Simulation summary

| Compound | Space group | System | Functional | Remark | Result | expt. |
|---|---|---|---|---|---|---|
| NbSnO4 | Cm | (010) slab | DFT (r2SCAN) | - | surface energy 0.63 J m-2 | - |
| SnAl3Sr2 | R-3m | - | DFT (r2SCAN) | - | E_form -0.37 eV/atom | - |
| MoNb2Hf | Fm-3m | (211) slab | DFT (r2SCAN) | - | E_vac − EF 3.77 eV | - |
| C6H6AlIO2 | P-1 | at a pressure of 0.5 GPa | rVV10 | doubtful | mh* (harmonic average over directions) 2.305 m_e | - |
| chalcopyrite GaCuS2 | - | biaxial ε∥ = +1.5%, (001) plane | DFT (r2SCAN) | - | V/N 18.8 Å^3/atom | unstrained GaCuS2 (I-42d): volume 18.72 Å³/atom (diffraction) |
| Na3CePu3S8 | R-3m | - | r²SCAN+rVV10 | - | 5d-projected electron count per Ce site in the occupied bands 2.1; 4f-projected electron count per Ce site in the occupied bands 1.0; DOS-weighted average of E − E_VBM over occupied Ce 4f states -1.51 eV; 6d-projected electron count per Pu site in the occupied bands 2.0; 5f-projected electron count per Pu site in the occupied bands 5.3; DOS-weighted average of E − E_VBM over occupied Pu 5f states -0.64 eV | - |
| Fe2LaSi | R3m | (11-20) slab, 3.9 Å slab | DFT (r2SCAN) | doubtful: it includes the strain energy of another functional's geometry | surface energy 1.54 J m-2 | - |
| WLaBO6 | P21 | - | DFT (r2SCAN) | without LO-TO splitting | highest optical phonon frequency at Γ 1464 1/cm | - |